Computed values

* Sc3CO2 in #194: r2SCAN energy of formation -2.30 eV per atom
* Ni3B2 in #71, uniaxial strain ε = +1% along [001]: PET-OMat-S (machine-learned potential) volume 8.6 Å³ per atom
* Ag2PbIrCl8 in #10: r2SCAN+rVV10 calculated band gap 0.00 eV
* Nb12Bi3Sb in #47: r2SCAN reflectance (450 nm) 55 %, reflectance (550 nm) 59 %, reflectance (633 nm) 57 %, reflectance (650 nm) 57 %
* CaCN2 in R-3m: G0W0 with the Bethe-Salpeter equation (from r2SCAN) (remark: estimated for the indirect exciton, with the direct one at 5.79 eV) calculated optical gap by G0W0 and the Bethe-Salpeter equation 5.09 eV
* RhBiAs in #14: r2SCAN states at the Fermi level per eV per atom of its element (Rh 4d) 0.055, states at the Fermi level per eV per atom of its element (Bi 6s) 0.008, states at the Fermi level per eV per atom of its element (Bi 6p) 0.052, states at the Fermi level per eV per atom of its element (As 4s) 0.009, states at the Fermi level per eV per atom of its element (As 4p) 0.053
* strontium hafnium oxide in #148: r2SCAN energy above hull 86 meV/atom, cohesive energy 6.90 eV/atom, density 7.05 g/cm³, formation energy with spin-orbit coupling -3.564 eV/atom [experimental value: SrHfO3 (monoclinic): formation enthalpy = -1827 kJ/mol, or -3.787 eV/atom; SrHfO3 (perovskite): density = 7.74 g/cm³ (from unit-cell volume)]
* C3H4I2O2 in #14, 1 GPa: r2SCAN+D3(BJ) volume 15.0 Å³ per atom [experimental value: C3H4I2O2 (P21/c) at ambient pressure: volume = 16.35 Å³/atom (130 K, diffraction)]
* In2AlP2As in #139: optB88-vdW density of states within about 0.2 eV of the Fermi level 0.482 states/eV per atom
* HgAsP in #160: r2SCAN+rVV10 highest phonon frequency 427 cm-1, mean phonon frequency 157 cm-1, Debye temperature of the mean phonon frequency 302 K, widest phonon gap 142 cm-1, zero point energy 29.3 meV/atom, isochoric specific heat at 298 K 0.226 J/(g K)
* Y4ZrAl5 in #123: r2SCAN field gradient Vzz (Zr) 4.71 ×10²¹ V/m², field gradient's asymmetry (Zr) 0.00, quadrupole coupling size (Zr) 20.1 MHz, highest NQR line (Zr) 6.02 MHz
* amorphous Ti56Al30Ge14 oxide: r2SCAN (remark: a learned potential made the glass) static dielectric constant 20.015
* amorphous Hf18.4Ta6.6Si4.6La3.3O67.2: r2SCAN with HSE06's shift (remark: a learned potential made the glass) calculated Tauc gap 5.242 eV, refractive index at 633 nm 1.994
* SrCuAsF in #129: r2SCAN nearest neighbours (Cu–As) 2.43 Å, nearest neighbours (Sr–F) 2.48 Å
* Ni3Mn2W(PO4)6 in #1: r2SCAN+U nearest neighbours (P–O) 1.49 Å, nearest neighbours (W–O) 1.85 Å, nearest neighbours (Ni–O) 1.92 Å, nearest neighbours (Mn–O) 2.03 Å
* Cu2ZnGeS4(001) (I-42m) contacted by Ta(100) (Im-3m): r2SCAN+rVV10 with HSE06 band edges (remark: this method failed a lab check: a barrier's change between two metals on one substrate) electron barrier 1.08 eV, hole barrier 0.58 eV
* BaCuCmTe3 in #63: r2SCAN+rVV10 shifted to the HSE06 gap refractive index at 589 nm (along a) 3.35, refractive index at 589 nm (along b) 3.16, refractive index at 589 nm (along c) 3.44
* Ag4Mg2F9 in #15: r2SCAN calculated whole band gap of the insulating spin 2.45 eV
* Rb2MoO3(SeO3) in #62: r2SCAN field gradient Vzz (Mo) 9.04 ×10²¹ V/m², field gradient's asymmetry (Mo) 0.72, quadrupole coupling size (Mo) 4.81 MHz, highest NQR line (Mo) 1.33 MHz, field gradient Vzz (Se) -34.6 ×10²¹ V/m², field gradient's asymmetry (Se) 0.24
* MnFeIn2O6 in #157: r2SCAN+U (remark: the magnetic order is undecided) largest atomic moment 3.91 μB, magnetisation 0.03 T, lead of parallel spins over the best other order -92.6 meV per magnetic atom
* BaPd2Cd in Pmmn: SevenNet-l3i5 (machine-learned potential) shear modulus (Hill average) 15.26 GPa, Young's modulus (Hill average) 39.82 GPa, Poisson's ratio (Hill average) 0.304, longitudinal speed of sound in a polycrystal 2.726 km/s, transverse speed of sound in a polycrystal 1.445 km/s, elastic Debye temperature 161.7 K
* K2ZnSn in #63: r2SCAN mean Bader charge (K) 0.73 e, mean Bader charge (Zn) -0.27 e, mean Bader charge (Sn) -1.19 e
* ordered Mg0.5Zn0.5Ga2 in #47: r2SCAN quadrupole coupling size (Zn) 6.60 MHz, highest NQR line (Zn) 1.82 MHz
* MnCu4In in #186: r2SCAN calculated band gap 0.00 eV
* MgNi6Sn6 in P6/mmm: r2SCAN colour CIELAB (L*) 76, colour CIELAB (a*) 3, colour CIELAB (b*) 2, colour CIELAB (C*) 4
* Zr2Al4C5 in #166, (01-15) surface plane, Al-terminated, with 2 C beneath: r2SCAN tensile surface stress averaged over directions 0.9 N/m
* CdHg3S4 in P-43m, -1.5% biaxial strain in the (110) plane: HSE06 calculated smallest direct gap 0.793 eV
* Sr2RhPtGa4 in Amm2: r2SCAN calculated band gap with spin-orbit coupling 0.00 eV
* Zr4GeAs in P4/mcc: r2SCAN bulk modulus 130 GPa
* Rh2SiAs in #31: r2SCAN mean Bader basin volume (Rh) 16.1 Å³, mean Bader basin volume (Si) 11.4 Å³, mean Bader basin volume (As) 15.2 Å³
* CaNiPd3O8 in #166, calculated at 600 K: r2SCAN+U cubic forces at classical thermal displacements percent of harmonic 19, four phonon percent of heat carrying phonons scattering 10, tunnelling percent of conductivity 6
* BaLa2Te4 in Pnma: r2SCAN+rVV10 energy above hull 17 meV/atom, cohesive energy 4.90 eV/atom, density 5.85 g/cm³, formation energy with spin-orbit coupling -1.935 eV/atom